First-principles data

[r2SCAN] NaZn13-type Cu₁₃Ba: vibrational entropy at 50 K = 42 J/(mol K), vibrational entropy at 100 K = 158 J/(mol K), vibrational entropy at 200 K = 351 J/(mol K), vibrational entropy at 298 K = 480 J/(mol K), vibrational entropy at 600 K = 718 J/(mol K), vibrational entropy at 1000 K = 896 J/(mol K)
[r2SCAN] SnPO₄F [Pnma]: vibrational entropy at 50 K = 9.1 J/(mol K), vibrational entropy at 100 K = 32.9 J/(mol K), vibrational entropy at 200 K = 81.9 J/(mol K), vibrational entropy at 298 K = 123.9 J/(mol K), vibrational entropy at 600 K = 219.8 J/(mol K), vibrational entropy at 1000 K = 301.0 J/(mol K)
[r²SCAN+rVV10] demicheleite-(Br) (BiSBr) [Pnma]: vibrational entropy at 50 K = 24.9 J/(mol K), vibrational entropy at 100 K = 55.5 J/(mol K), vibrational entropy at 200 K = 98.1 J/(mol K), vibrational entropy at 298 K = 125.7 J/(mol K), vibrational entropy at 600 K = 176.7 J/(mol K), vibrational entropy at 1000 K = 214.8 J/(mol K); vs lab value: standard entropy = 134 J/(mol K) (at 298 K, from decomposition pressures)
[r²SCAN+rVV10] C13H14Cl2CoN2 [Imm2]: vibrational entropy at 50 K = 45 J/(mol K), vibrational entropy at 100 K = 115 J/(mol K), vibrational entropy at 200 K = 230 J/(mol K), vibrational entropy at 298 K = 333 J/(mol K), vibrational entropy at 600 K = 608 J/(mol K), vibrational entropy at 1000 K = 893 J/(mol K)
[r²SCAN+rVV10] AlAgP₂Se₆ [C2]: vibrational entropy at 50 K = 54 J/(mol K), vibrational entropy at 100 K = 137 J/(mol K), vibrational entropy at 200 K = 263 J/(mol K), vibrational entropy at 298 K = 350 J/(mol K), vibrational entropy at 600 K = 516 J/(mol K), vibrational entropy at 1000 K = 641 J/(mol K)
[r²SCAN+rVV10] Al₄BaSe₇ [Pc]: vibrational entropy at 50 K = 72 J/(mol K), vibrational entropy at 100 K = 168 J/(mol K), vibrational entropy at 200 K = 316 J/(mol K), vibrational entropy at 298 K = 420 J/(mol K), vibrational entropy at 600 K = 618 J/(mol K), vibrational entropy at 1000 K = 768 J/(mol K)
[r2SCAN] RbH₃FPO₄ [Pna2₁]: vibrational entropy at 50 K = 36 J/(mol K), vibrational entropy at 100 K = 82 J/(mol K), vibrational entropy at 200 K = 148 J/(mol K), vibrational entropy at 298 K = 197 J/(mol K), vibrational entropy at 600 K = 311 J/(mol K), vibrational entropy at 1000 K = 415 J/(mol K)
[r2SCAN] NbLa₆O₁₂ [R3̄]: vibrational entropy at 50 K = 42 J/(mol K), vibrational entropy at 100 K = 141 J/(mol K), vibrational entropy at 200 K = 334 J/(mol K), vibrational entropy at 298 K = 488 J/(mol K), vibrational entropy at 600 K = 792 J/(mol K), vibrational entropy at 1000 K = 1028 J/(mol K)
[r2SCAN] MgTeO4 [P21/c]: vibrational entropy at 50 K = 3.0 J/(mol K), vibrational entropy at 100 K = 16.8 J/(mol K), vibrational entropy at 200 K = 55.2 J/(mol K), vibrational entropy at 298 K = 93.0 J/(mol K), vibrational entropy at 600 K = 178.8 J/(mol K), vibrational entropy at 1000 K = 250.8 J/(mol K)
[r2SCAN] perovskite sodium antimonate (NaSbO3): vibrational entropy at 50 K = 3.5 J/(mol K), vibrational entropy at 100 K = 19.0 J/(mol K), vibrational entropy at 200 K = 59.5 J/(mol K), vibrational entropy at 298 K = 94.0 J/(mol K), vibrational entropy at 600 K = 169.0 J/(mol K), vibrational entropy at 1000 K = 230.0 J/(mol K)
[r2SCAN] SnZnGe₂O₆ [C2/c]: vibrational entropy at 50 K = 26 J/(mol K), vibrational entropy at 100 K = 73 J/(mol K), vibrational entropy at 200 K = 161 J/(mol K), vibrational entropy at 298 K = 231 J/(mol K), vibrational entropy at 600 K = 379 J/(mol K), vibrational entropy at 1000 K = 499 J/(mol K)
[r2SCAN] AgTaO3 [R3c]: vibrational entropy at 50 K = 16.0 J/(mol K), vibrational entropy at 100 K = 45.0 J/(mol K), vibrational entropy at 200 K = 95.5 J/(mol K), vibrational entropy at 298 K = 133.5 J/(mol K), vibrational entropy at 600 K = 211.5 J/(mol K), vibrational entropy at 1000 K = 272.5 J/(mol K)